First-principles data

crystal	space group	system	experiment	method	remark	result
MgNiSi2O6	C2/c	at 600 K	-	r2SCAN+U	-	lattice thermal conductivity (a) 5.2 W/(m K); lattice thermal conductivity (b) 5.0 W/(m K); lattice thermal conductivity (c) 7.9 W/(m K)
Cu2SiSe3	Cc	-	-	r2SCAN+rVV10	-	magnetic moment 0.00 μB/atom
chalcopyrite MgSiN2	I-42d	-	MgSiN2 (Pna21): density 3140 kg/m³ (ceramic, 300 K)	DFT-r2SCAN	-	density 3.161 g/cm³; mean distance to the nearest neighbour 1.836 Å; lattice constant a 4.592 Å; lattice constant c 8.012 Å; mean distance from the Mg site to its 4 nearest neighbours 2.093 Å
Sr2SnAgN	P4/mmm, No. 123	-	-	DFT-HSE06	-	formation energy -0.21 eV/atom
Zr2VReGe2	P-4m2, No. 115	-	-	DFT (LDA)	-	density of states within about 0.2 eV of the Fermi level 0.737 states/eV per atom
ordered Ga0.75Al0.25Sb	P-43m, No. 215	-	-	r2SCAN and r2SCAN+rVV10	signs depend on the cell's orientation	Pockels coefficient (r41) -4.02 pm/V
Ba2Ni(OH)6	P21/c, No. 14	-	-	r2SCAN+U	-	nearest neighbours (O–H) 0.97 Å; nearest neighbours (Ni–O) 2.05 Å; nearest neighbours (Ba–O) 2.68 Å
C14H14O3S	P-1, No. 2	-	-	r2SCAN+rVV10 shifted to the HSE06 gap	-	onset of direct absorption at 1 per μm 3.51 eV; computed onset above band gap 0.00 eV; onset of direct absorption at 10 per μm 3.52 eV; direct absorption at 589 nm 0.00 per μm; efficiency of an ideal solar cell 0.5 μm thick by direct absorption 1.2 %
ZnSiF6	P-31c, No. 163	-	-	DFT-r2SCAN	-	energy above hull 13 meV/atom; cohesive energy 4.53 eV/atom; density 4.02 g/cm³
PbCd2I6	R-3	-	-	r2SCAN+rVV10	-	formation energy -0.71 eV/atom
Sr2Hf7O16	R-3	holes	-	r2SCAN+SOC	-	Seebeck coefficient at 300 K (doping 1e+18 per cm³) 665 μV/K; Seebeck coefficient at 300 K (doping 1e+19 per cm³) 467 μV/K; Seebeck coefficient at 300 K (doping 1e+20 per cm³) 270 μV/K; Seebeck coefficient at 300 K (doping 1e+21 per cm³) 85 μV/K
Cu2CdGeTe2S2	C2, No. 5	sulfur vacancy (V_S), in the growth environment that most promotes this defect	-	r2SCAN with HSE06 band edges	further charges may be stable	formation energy with Fermi level at valence band top (charge 0) 1.23 eV
interface of BiLuO3 with Ba0.5Pb0.5ZrO3 on Ba0.5Pb0.5ZrO3(001)	-	-	-	a dielectric-dependent hybrid+SOC	this method failed a lab check: barrier for electrons	electron barrier from the first layer into the second 0.465 eV
Mg3Rh4Sb	R-3m, No. 166	-	-	DFT-r2SCAN	-	interband ε2 (0.5 eV) 25; interband ε2 (0.75 eV) 25; interband ε2 (1 eV) 34; interband ε2 (1.25 eV) 30; interband ε2 (1.5 eV) 25; interband ε2 (2 eV) 18
rock salt GaP	Fm-3m, No. 225	-	-	DFT-HSE06	-	density of states within about 0.2 eV of the Fermi level 0.432 states/eV per atom; mean Fermi velocity 9.580 10⁵ m/s
BaPdAgGe2	I-4m2	-	-	DFT-r2SCAN	-	mean Bader charge (Ba) 1.28 e; mean Bader charge (Pd) -0.52 e; mean Bader charge (Ag) -0.24 e; mean Bader charge (Ge) -0.26 e
beta-PtO2	-	-	PtO2 (P-3m1): band gap 1.8 eV (nanostructure, quoted from Jin et al.)	GW (G₀W₀@r2SCAN)	-	computed band gap 1.49 eV
MgCrPd14	P4/mmm	-	-	DFT-r2SCAN	-	mean Bader charge (Mg) 1.62 e; mean Bader charge (Cr) 1.05 e; mean Bader charge (Pd) -0.19 e
MgGa2GeN4	I-42m, No. 121	-	-	DFT-r2SCAN	signs depend on the cell's orientation	second-harmonic coefficient (d14) -5.02 pm/V
Sr2GaTaO6	I4/m, No. 87	fluorine incorporated on the oxygen sublattice (F_O), 8h position, fractional coordinates 0.22, 0.28, 0	-	r2SCAN with HSE06 band edges	further charges may be stable	transition level above valence band (+1/0) 4.66 eV; transition level below conduction band (+1/0) 1.00 eV
Sr2Pt3GeSi4	P-4m2, No. 115	-	-	DFT-r2SCAN	-	computed band gap 0.00 eV
SrAgZnF6	C2/c, No. 15	-	-	DFT-r2SCAN	-	field gradient Vzz (Ag) -21.9 ×10²¹ V/m²; field gradient's asymmetry (Ag) 0.18; field gradient Vzz (Sr) -4.78 ×10²¹ V/m²; field gradient's asymmetry (Sr) 0.17; quadrupole coupling size (Sr) 35.2 MHz; highest NQR line (Sr) 5.86 MHz
V2W3Mo4	P-3m1, No. 164	-	-	DFT-r2SCAN	-	states at the Fermi level 0.47 per eV per atom
Ba4NiTc2O12	R-3m, No. 166	-	-	r2SCAN+U	-	electron mass (in the ab plane) 2.0 m_e; electron mass (along c) 8.0 m_e
AuAg4	Immm, No. 71	-	-	DFT-r2SCAN	-	formation energy -0.04 eV/atom
BaCa(CO3)2	P21/m	Li on Ca's site, in the growth that favours it most	-	r2SCAN with HSE06 band edges	further charges may be stable	formation energy with Fermi level in mid gap -0.64 eV
K2PbP2O7	P-1, No. 2	-	-	r2SCAN shifted to the HSE06 gap+SOC	-	refractive index at long wavelengths 1.72; electronic permittivity 2.95; refractive index at 589 nm 1.74; birefringence at long wavelengths 0.031; birefringence at 589 nm 0.034; Abbe number 40
Hf6ZnGa	P4/mmm	-	-	DFT-r2SCAN	metallic, and in good metals electrons carry most of the heat	bulk over shear modulus 1.81; longitudinal sound speed 3.90 km/s; transverse sound speed 2.20 km/s; mean sound speed 2.45 km/s; Debye temperature 270 K; minimum lattice thermal conductivity 0.63 W/(m K)
Li3Y3TiTe8	R-3m, No. 166	-	-	r2SCAN+rVV10	-	field gradient Vzz (Li) 0.01 ×10²¹ V/m²; field gradient's asymmetry (Li) 0.93; quadrupole coupling size (Li) 0.0095 MHz; highest NQR line (Li) 0.0054 MHz; field gradient Vzz (Y) -0.75 ×10²¹ V/m²; field gradient's asymmetry (Y) 0.59
Y2Ni2Pt5Cu	P4/mbm, No. 127	-	-	DFT-r2SCAN	-	field gradient Vzz (Cu) -2.83 ×10²¹ V/m²; field gradient's asymmetry (Cu) 0.00; quadrupole coupling size (Cu) 15.1 MHz; highest NQR line (Cu) 7.54 MHz
h-BN	P63/mmc	Li on B's site	-	r2SCAN+rVV10 with HSE06 band edges	-	zero phonon line (electron capture at charge 0) 2.90 eV; relaxation energy (electron capture at charge 0) 0.49 eV; mean phonon energy (electron capture at charge 0) 116 meV; classical barrier to nonradiative capture (electron capture at charge 0) 2.98 eV; emission peak if radiative (electron capture at charge 0) 2.41 eV; emission width at 300 K (electron capture at charge 0) 0.57 eV
Ti3NiPd3As4	Pm, No. 6	-	-	DFT-r2SCAN	-	field gradient Vzz (Ni) -2.05 ×10²¹ V/m²; field gradient's asymmetry (Ni) 0.91; quadrupole coupling size (Ni) 8.04 MHz; highest NQR line (Ni) 4.54 MHz